Simulation summary

scandium palladium arsenide (ScPd5As) (#123) by r2SCAN -> phonon-limited resistivity at 300 K 17 μΩ cm
AlxPd1−xF3 (x = 0.25) (#167), random mixed crystal by r2SCAN -> mixing energy 27.8 meV/atom, interaction parameter 0.592 eV per shared site, net spin moment 0.19 μB/atom, density 4.87 g/cm³, volume above Vegard's law -0.8 %
cesium dysprosium yttrium sulfide (Cs3DyY2S6) (#12) by r2SCAN+rVV10 (remark: 4f levels left out) -> calculated least direct gap 2.75 eV
Ti-Pd-Al compound TiPd3Al (#63) by r2SCAN -> absorption of a small sphere in water (400 to 700 nm) 14 μm²/μm³, absorption of a small sphere in water (700 to 1350 nm) 6.2 μm²/μm³
Cu2CoFe3(PO4)6 (#146) by r2SCAN+U -> electron effective mass 4.70 electron masses
Pd-Al compound Pd2Al (#140) by r2SCAN -> formation energy -0.7 eV per atom
Ti5Si3(0001)/Si(111) contact with Al dopant atoms on interfacial Si sites, 1.95 × 10¹⁴ atoms per square centimeter by r2SCAN (remark: another sort of site lies lower; an idealized interface; this method failed its lab check) -> electron barrier 0.59 eV, hole barrier 0.19 eV
Co2TiSi (Pnma), (021) surface by r2SCAN -> work function 4.4 eV
B2 AuMg, under biaxial strain of +2.25% in the (001) plane, other dimensions fixed by HSE12+SOC -> density of states within about 0.2 eV of the Fermi level 0.246 states/eV per atom, mean Fermi velocity 15.36 10⁵ m/s, energy relative to the unstrained cell 9.830 meV/atom, mean in-plane stress, positive in tension 3.963 GPa
lanthanum platinum copper germanide (LaPtCuGe2) (#119) by r2SCAN -> nearest neighbours (Cu–Ge) 2.50 Å, nearest neighbours (Pt–Ge) 2.50 Å, nearest neighbours (La–Ge) 3.30 Å
Na3Y2MnO6 (C2/m) by HSE06 -> calculated band gap 2.5 eV
ordered SrNi2Sb0.5As1.5 (#115) by r2SCAN -> width of hyperbolic range 0.00 eV, mean interband ε2 from 800 to 2500 nm 28
Co3VSe2S2 (#35) by r2SCAN -> site moments (Se) 0.00 μB
h-GaTe, under +5.4% shear between [11-20] and [1-100] by r2SCAN+D3(BJ) (remark: without LO-TO splitting) -> highest zone-center phonon 288 cm⁻¹; vs lab value: GaTe (P63/mmc): highest zone-centre phonon 287 cm⁻¹ (by Raman spectroscopy, on a film)
ordered CdS0.2Se0.8 (#160) by BLYP+U -> electron effective mass 0.04 electron masses
magnesium molybdenum nitride (Mg3MoN4) (#2) by r2SCAN -> calculated band gap 1.4 eV
cubic Sc2O3 (Ia-3) by r2SCAN -> electron density of states mass 1.1 m_e, effective density of conduction states at 300 K 3.1e+19 per cm³, distance to the next conduction band 0.44 eV, hole mass 3.5 m_e, hole density of states mass 11 m_e, effective density of valence states at 300 K 8.9e+20 per cm³
Nb4InGeC2 (#187) by r2SCAN -> states at the Fermi level 0.41 per eV per atom
barium lutetium oxide (Ba3Lu2O6) (#139) by HSE06+BSE (remark: doubtful) -> binding energy of the lowest direct exciton 0.672 eV, refractive index at 589 nm with excitons 2.006
Mg16GeC7 (#225) by r2SCANh -> formation energy 0.2 eV per atom
SnOS (#6) by r2SCAN+rVV10 -> volume 18 Å³ per atom
t-ZrO2, uniaxially strained by +1% along [001] by rigid-ion Morse (force field) (remark: doubtful) -> energy relative to the unstrained cell 2.158 meV/atom, uniaxial stress, positive in tension 6.261 GPa
scandium copper arsenide (Sc6CuAs2) (#189) by r2SCAN -> site moments (Cu) 0.10 μB, site moments (As) -0.04 μB
ZrxTa1−xC (x = 0.733) (#225), random mixed crystal by r2SCAN -> volume 12 Å³ per atom